Calculated properties

DyMoO4F in P21/c | r2SCAN meta-GGA | electron effective mass m*: 3.80 m₀
Na2BaSrBr6 in R3 | r2SCAN+rVV10 | energy above the convex hull: 64 meV/atom | cohesive energy E_c: 3.69 eV/atom | ρ_calc: 3.69 g/cm3
V2ZnO2F8 in P-1 | r2SCAN+rVV10 | average on-site harmonic force constant for zinc: 168 N/m | average on-site harmonic force constant for vanadium: 743 N/m | average on-site harmonic force constant for oxygen: 338 N/m | average on-site harmonic force constant for fluorine: 152 N/m
BiSiTe3 in R-3 | GW (G0W0@r2SCAN) | calculated minimum vertical gap between the valence and conduction bands: 1.43 eV | QP weight at the VBM: 0.76 | renormalisation factor Z at the conduction-band minimum: 0.77 | calculated band gap with SOC: 0.67 eV | calculated E_g^dir (with SOC): 0.67 eV; vs experimental value: band gap = 0.25 eV (infrared absorption edge)
(1 0 1) ZrP2S6 surface in P4_2/m, terminated by 2 S, with S beneath, from the bulk band edges | HSE06 hybrid DFT | surface ionization energy: 6.8 eV
(3 0 1) AlPd2Li surface in I4/mmm | r2SCAN+rVV10 | work function φ: 4.0 eV
TaMgLaSrO6 in Pc, F replacing O, 2a site (0.0, 0.48, 0.79), most favorable growth conditions for the defect | r2SCAN with HSE06 band edges (remark: further charges may be stable) | E_form (E_F at midgap): -0.67 eV
C3H7MnNO7 in P2_12_12_1 | r2SCAN+U+rVV10 | formation enthalpy: -0.9 eV/atom
Al3Ir4Mg in P4/mmm | r2SCAN meta-GGA | DOS at E_F: 0.13 per eV per atom
CdPtPd2 in Cmmm | r2SCAN meta-GGA | calculated band gap with SOC: 0.00 eV
Ca3Ni2Ga3 in Cmcm | r2SCAN meta-GGA | mean net atomic charge of Ca from Bader analysis: 1.34 e | mean net atomic charge of Ni from Bader analysis: -0.95 e | mean net atomic charge of Ga from Bader analysis: -0.70 e
Rh2O3 (rhodium sesquioxide) in R-3c | DFT (PBEsol) | volume: 10 A^3/atom
Cr4OF11 in C2 | r2SCAN+U | Cr RMS displacement per axis at 0 K: 0.037 Å | O RMS displacement per axis at 0 K: 0.059 Å | F RMS displacement per axis at 0 K: 0.059 Å
(1 1 1) fluorite-type neptunium dihydride surface, 11.8 Å slab | DFT (PBEsol) (remark: not the ground state) | surface energy σ: 1.1 J m⁻²
TaLi6KO6 in R-3m, at T = 600 K | r2SCAN meta-GGA | lattice contribution to the thermal conductivity: 3.6 W/mK | lattice thermal conductivity κ_pure of isotopically pure material: 3.6 W/mK | κ_L at 100 nm grain size: 3.1 W/mK | thermal diffusivity α (lattice only): 0.95 mm²/s | volumetric specific heat at constant volume: 3.81 MJ/(m³ K) | anharmonic phonon linewidth as a percentage of phonon frequency (weighted by heat capacity): 4.5
Ti4GeSi3 in P2_1/m, neutral vacant Si site, Wyckoff 2e, x = 0.85, y = 0.25, z = 0.27, silicon-rich growth conditions | r2SCAN meta-GGA | unrelaxed formation energy E_f: 2.59 eV